With BEEF-vdW, we obtain for hübnerite (MnWO₄) a unit-cell edge length a of 4.842 angstrom, a cell parameter along the b axis of 5.871 angstrom, a unit-cell edge length c of 5.038 angstrom and a lattice angle β of 90.94 degrees. As measured, it has a = 4.824, b = 5.75, c = 4.99 Å (on the paper's own axes). Calculations on Mo₂WAl₃O₁₂ (C2/m) with r2SCAN yield a unit-cell edge length a of 8.523 angstrom, a cell parameter along the b axis of 6.641 angstrom, a unit-cell edge length c of 6.939 angstrom, a crystal density of 5.985 g/cm³, a ⟨dNN⟩ of 1.882 angstrom and a lattice parameter β (conventional cell) of 113.6 degrees. Calculations on CuAg₆ (R3̄m) (at 10 GPa) with r2SCAN yield a unit-cell edge length a of 4.436 angstrom, a unit-cell edge length c of 19.00 angstrom, a crystal density of 10.93 g/cm³, a ⟨dNN⟩ of 2.664 angstrom and an average nearest-neighbor distance at the 8-coordinate Cu site of 2.692 angstrom. With r2SCAN, we obtain for Sc5Sb (Cmmm) (at 0.5 GPa) a unit-cell edge length a of 4.439 angstrom, a cell parameter along the b axis of 14.09 angstrom, a unit-cell edge length c of 4.478 angstrom, a crystal density of 4.110 g/cm³, a ⟨dNN⟩ of 3.144 angstrom and a minimum distance from Sb to its nearest neighbors of 3.153 angstrom.